Simulation summary

C₂H₁₆N₂Na₄O₁₆P₄Zn (space group P1̄, triclinic)
functional: r²SCAN+rVV10
modulus of rigidity (G): 25.1 GPa
Young's modulus E: 64.2 GPa
Poisson's ratio σ: 0.28
volumetric mass density: 2.46 g/cm³
B: 46.7 GPa
universal elastic anisotropy index: 0.77

MoNbTi₂ (space group Imm2, orthorhombic)
functional: r2SCAN meta-GGA
atomic volume: 16.8 Å³/atom

2D heterostructure palladium disulfide/hafnium diselenide
functional: HSE06 with r²SCAN's spin-orbit shift
calculated energy gap of HfSe₂: 1.13 eV
calculated energy gap of PdS₂: 2.21 eV

Au₂Ba (space group P6/mmm, hexagonal), conduction electrons
functional: HSE06+SOC
thermopower at 900 K for a doping level of 1e+18 cm⁻³: -16 μV K⁻¹
thermopower at 900 K for a doping level of 1e+19 cm⁻³: -16 μV K⁻¹
thermopower at 900 K for a doping level of 1e+20 cm⁻³: -16 μV K⁻¹
thermopower at 900 K for a doping level of 1e+21 cm⁻³: -16 μV K⁻¹

C₃H₈NaO₆P (space group P2₁/c, monoclinic)
functional: r²SCAN+rVV10 shifted to the HSE06 gap
long-wavelength limit of the optical refractive index n_∞: 1.58
high-frequency dielectric constant: 2.49
refractive index n (λ = 589 nm): 1.59
zero-frequency electronic birefringence Δn(0): 0.047
birefringence at 589 nm: 0.048
Abbe no.: 59

normal spinel magnesium orthostannate
functional: r²SCAN shifted to the HSE06 gap
threshold energy for direct absorption of 10 per micrometer: 4.39 eV
α_direct at λ = 589 nm: 0.00 per μm
ideal solar conversion efficiency of a 0.5 micron thick PV cell without phonon-assisted absorption: 0.3 %

C₁₀H₁₀Cl₂HgN₆O₂ (space group P1̄, triclinic), at 1.5 GPa
functional: optPBE-vdW
atomic volume: 10.5 Å³/atom
experiment: C10H10Cl2HgN6O2 (P-1) at ambient pressure: volume = 11.54 Å³/atom (298 K, diffraction)

Sn₃InNb₁₀Ta₂ (space group Pmmm, orthorhombic)
functional: r2SCAN meta-GGA
atomic volume: 18.7 Å³/atom